| formula | space group | system | experiment | theory | result |
|---|---|---|---|---|---|
| ordered Sc₀.₅In₀.₅N | P3m1, trigonal | - | - | PBE | lowest zone-center optical phonon frequency (negative if imaginary) 120.5 cm-1; mean high-frequency relative permittivity 6.950; zero-frequency electronic refractive index (directional average) 2.636 |
| TiSiC₂ | R3m, rhombohedral | - | - | PET-MAD-S 1.6 (machine-learned potential) | lowest zone-center optical phonon frequency (negative if imaginary) 196.1 cm-1 |
| Mg₂CaSb₂ | P3̄m1, trigonal | pressure: 1 GPa | Mg2CaSb2 (P-3m1) at ambient pressure: thermal conductivity = 4.55 W/(m K) (polycrystal, 295 K, laser flash) | PBEsol | lowest zone-center optical phonon frequency (negative if imaginary) 79.89 cm-1; average lattice thermal conductivity at 300 K 5.701 W/(m·K); κL perpendicular to c at 300 K 5.642 W/(m·K); phonon thermal conductivity along the c-axis at 300 K 5.817 W/(m·K); direction-averaged lattice contribution to the thermal conductivity at 300 K with every element isotopically pure 5.770 W/(m·K) |
| NaN₃ | R3̄m, rhombohedral | - | - | SevenNet-l3i5+D3(BJ) (machine-learned potential) | lowest zone-center optical phonon frequency (negative if imaginary) 145.7 cm-1 |
| L12 Ni₃Ge | - | pressure: 12 GPa | - | r²SCAN | lowest zone-center optical phonon frequency (negative if imaginary) 191.3 cm-1 |
| Ga₂Y | P6/mmm, hexagonal | - | - | PBEsol | lowest zone-center optical phonon frequency (negative if imaginary) 35.13 cm-1 |
| AgHgS | Cmcm | - | - | PBEsol | lowest zone-center optical phonon frequency (negative if imaginary) -45.43 cm-1 |
| InBN2 | P-4m2 | - | - | PET-OMAD-S (machine-learned potential) | lowest zone-center optical phonon frequency (negative if imaginary) 251.5 cm-1 |
| greenockite (CdS) | - | pressure: 4 GPa | CdS (greenockite, P63mc) at ambient pressure: thermal conductivity = 14 W/(m K) (in the basal plane); CdS (hexagonal, P63mc) at ambient pressure: thermal conductivity = 15.9 W/(m K) (single crystal, 298 K); CdS (wurtzite, P63mc) at ambient pressure: thermal conductivity = 0.2 W/(cm K) (along c) | PBEsol | lowest zone-center optical phonon frequency (negative if imaginary) 32.11 cm-1; average lattice thermal conductivity at 300 K 7.239 W/(m·K); κL perpendicular to c at 300 K 6.905 W/(m·K); phonon thermal conductivity along the c-axis at 300 K 7.906 W/(m·K); direction-averaged lattice contribution to the thermal conductivity at 300 K with every element isotopically pure 7.465 W/(m·K) |
| MoW₂ | I4/mmm, tetragonal | - | - | EAM (force field) | lowest zone-center optical phonon frequency (negative if imaginary) 152.3 cm-1 |
| CuScS₂ | P3m1, trigonal | +1.6% [0001] uniaxial strain | - | PBEsol | lowest zone-center optical phonon frequency (negative if imaginary) 106.4 cm-1; average lattice thermal conductivity at 300 K 4.895 W/(m·K); κL perpendicular to c at 300 K 5.292 W/(m·K); phonon thermal conductivity along the c-axis at 300 K 4.102 W/(m·K); direction-averaged lattice contribution to the thermal conductivity at 300 K with every element isotopically pure 4.916 W/(m·K) |
| CuAu-ordered GaSb₀.₅As₀.₅ | P4̄m2, tetragonal | shear strain of +1.12% between the [110] and [001] directions | - | LDA | lowest zone-center optical phonon frequency (negative if imaginary) 61.59 cm-1 |